| Formula | Space group | System | measured | Functional | Remark | Result |
|---|---|---|---|---|---|---|
| K2Hg7 | P-3m1 | - | - | DFT-PBEsol | - | intrinsic coherence length ξ0 499 nm; λep⟨(ħω)²⟩ 20 meV²; Fermi-surface variation of the superconducting energy gap Δ 67 %; London penetration depth λL in the clean limit 59 nm; logarithmic average phonon frequency ω_log 3.7 meV |
| wurtzite CuI | P63mc | - | - | DFT-PBEsol | - | polycrystalline shear modulus in the Voigt-Reuss-Hill approximation 16.60 GPa; Hill Young's modulus EH 44.76 GPa; stiffness matrix element C11 72.01 GPa; stiffness matrix element C12 40.20 GPa; stiffness matrix element C13 32.51 GPa |
| AlMg | P4/mmm, #123 | - | - | DFT-r2SCAN | - | magnetization M 0.00 μB per atom |
| AlInO₃ | P6₃/mmc, #194 | - | - | PET-OMat-S (machine-learned potential) | - | wavenumber of the lowest-lying optical phonon at the Brillouin zone centre (negative if imaginary) 91.32 cm^-1 |
| RuNiF₆ | R3̄, #148 | - | - | r²SCAN+U | - | maximum on-site magnetic moment 1.73 μB; spontaneous magnetization 0.00 T; energy by which FM order is favored over the best competing order -13 meV per magnetic atom |
| HfAgTlTe₃ | P2₁/m, #11 | - | - | DFT-PBEsol | - | static dielectric constant κ 31.5 |
| Li2SiF6 | P321 | - | - | DFT-HSE06 | - | calculated minimum direct band gap 11.15 eV |
| TlLi₅S₄ | P4̄m2, #115 | - | - | DFT-r2SCAN | - | cell volume per atom 18.8 Å³ per atom |
| CuBiTeBr₂ | P3̄m1, #164 | - | - | HSEsol | - | calculated minimum direct band gap 1.55 eV; calculated Eg^SOC 0.72 eV; crystal density 6.17 g cm⁻³; decomposition energy (negative if stable) 35 meV atom⁻¹ |
| U₄BC₃ | C2/m, #12 | - | - | DFT-r2SCAN | the magnetic order is undecided | maximum on-site magnetic moment 0.95 μB; spontaneous magnetization 0.00 T; absolute value of the spin polarization at EF 0.0 % |
| TaNa₃O₄ | P2/c, #13 | - | - | r²SCAN+rVV10 | - | cell volume per atom 11.9 Å³ per atom |
| B3 AlSb | - | (110) face, slab thickness = 8.7 Å | - | DFT-PBE | doubtful: it includes the strain energy of another functional's geometry | γ_surf 0.57 J/m² |
| Cu3Au-type Ir₃Nb | - | - | - | optB88-vdW | - | density of states within about 0.2 eV of the Fermi energy 0.407 states/eV per atom; Fermi velocity averaged over the Fermi surface 6.011 10⁵ m/s |
| Bi₂LaSr₃ | Immm, #71 | - | - | SevenNet-0 (machine-learned potential) | - | E_f -0.76 eV atom⁻¹ |
| PbCsBr₂I | P4/mmm, #123 | biaxial ε∥ = -0.8%, (100) plane | - | DFT-PBEsol | - | wavenumber of the lowest-lying optical phonon at the Brillouin zone centre (negative if imaginary) -30.22 cm^-1 |
| AsI₆P | P3, #143 | - | - | r²SCAN+rVV10 | - | E_nonpolar − E_polar 112.1 meV atom⁻¹; polarization switching barrier 112.1 meV atom⁻¹ |
| MgCdIn4Te8 | F-43m | - | - | DFT (LDA) | - | calculated band-gap energy 0.00 eV |
| ZnCuAs | F4̄3m, #216 | - | - | DFT-PBE | - | E_f -0.04 eV atom⁻¹ |
| LaSbS | P4/nmm, #129 | - | - | r²SCAN+rVV10 | - | E_f -1.85 eV atom⁻¹ |
| Al₂GaScN₄ | P4mm, #99 | - | - | MS2 | doubtful | average electron effective mass 0.29 mₑ |
| ZrVSi | I4/mmm | - | - | DFT-r2SCAN | - | crystal density 5.77 g cm⁻³ |
| ReC4N3 | R-3c | - | - | DFT-r2SCAN | - | cell volume per atom 10.0 Å³ per atom |
| TiZrMoN₃ | I4mm, #107 | - | - | PET-OMAD-S (machine-learned potential) | - | wavenumber of the lowest-lying optical phonon at the Brillouin zone centre (negative if imaginary) 71.09 cm^-1 |
| AlBP₂ | R3m, #160 | under uniaxial strain of +1.6% in the [0001] direction | - | PBEsol on HSE06 bands+SOC | doubtful | 300 K electron mobility averaged over x, y and z 380.1 cm²/Vs; μe along the stress axis at room temperature 533.6 cm²/Vs; one-third of the trace of the hole mobility tensor at room temperature 263.0 cm²/Vs; 300 K mobility of holes in the loading direction 78.13 cm²/Vs; average hole mobility perpendicular to the stress at room temperature 355.4 cm²/Vs |
| CaTl₂O₂ | P3̄m1, #164 | - | - | r²SCAN+rVV10 | - | cell volume per atom 18.9 Å³ per atom |
| PbCsBr₃ | Cmcm, #63 | - | - | r²SCAN+rVV10 | - | magnetization M 0.00 μB per atom |
| TlGd₂EuN | P4/mmm, #123 | - | - | DFT-r2SCAN | - | shear modulus μ 55 GPa; Young's modulus E 132 GPa |
| rock-salt BaTe | Fm-3m | +1% biaxial strain in the (110) plane | - | PBE+D3(BJ) | - | hole eff. mass (directional harmonic avg.) 0.283 mₑ; strain energy 1.671 meV atom⁻¹; avg. in-plane stress (+ = tension) 0.619 GPa |
| Ca₂GeO₄ | P2₁/c, #14 | - | - | PBE0 | - | calculated band-gap energy 6.51 eV |
| AuGe₂ | Fm3̄m, #225 | (311) face, slab thickness = 7.5 Å | - | DFT (LDA) | - | γ_surf 0.86 J/m² |
| hexagonal LiO | P6₃/mmc, #194 | biaxial ε∥ = -1.5%, (112̄0) plane | unstrained LiO (P63/mmc): optical gap 3.0 eV (powder, 295 K, UV/Vis diffuse reflectance) | HSE06@PBE | - | calculated direct band gap 4.519 eV |
| Zn₄N₂BrCl | P2₁, #4 | - | - | DFT-r2SCAN | - | calculated minimum direct band gap 2.52 eV |